Computed values

α-Sn in Fd-3m by GFN1-xTB (tight binding) -> atomic volume 34.4 Å3/atom; vs measured: volume 34.19 Å³/atom (diffraction)
HgSe in #205 by GGA-PBE -> atomic volume 27.8 Å3/atom; vs measured: HgSe (F-43m): volume 28.07 Å³/atom (diffraction)